First-principles data

With HSE06, we obtain for AgSbCl4 (C2/c) a calculated smallest direct gap of 3.64 eV, a calculated E_g^SOC of 3.32 eV and a calculated lowest direct energy gap with spin–orbit effects of 3.49 eV.
With HSE06, we obtain for CsZnH3 (P21/c) a calculated smallest direct gap of 4.65 eV and a calculated E_g^SOC of 4.65 eV.
With HSE06, we obtain for RbTa3O6(SeO3)2 (P-3m1) a calculated smallest direct gap of 4.18 eV, a calculated E_g^SOC of 4.11 eV and a calculated lowest direct energy gap with spin–orbit effects of 4.11 eV.
With HSE06, we obtain for DyHBr2 (R3m) (remark: 4f levels left out) a calculated smallest direct gap of 4.67 eV.
Calculations on Tl3FeCl5 (I422) with HSE06 yield a calculated smallest direct gap of 3.41 eV and a calculated E_g^SOC of 3.31 eV.
With HSE06, we obtain for BeSnP2 (I-42d) a calculated smallest direct gap of 1.74 eV and a calculated E_g^SOC of 1.59 eV.
Experiment gives LaOS (Cmce) an optical gap of 2.56 eV (the onset of absorption within the sulphur pairs, at an unstated temperature, by diffuse reflectance, on a powder). With HSE06, we obtain for LaOS (I4/mmm) a calculated smallest direct gap of 3.05 eV and a calculated E_g^SOC of 2.99 eV.
Calculations on Sc2GeO5 (C2/c) with GW (G0W0 from r²SCAN) yield a calculated smallest direct gap of 7.15 eV, a quasi-particle pole strength at the valence band top of 0.77, a quasiparticle residue at the bottom of the conduction band of 0.81, a calculated E_g^SOC of 7.12 eV and a calculated lowest direct energy gap with spin–orbit effects of 7.15 eV.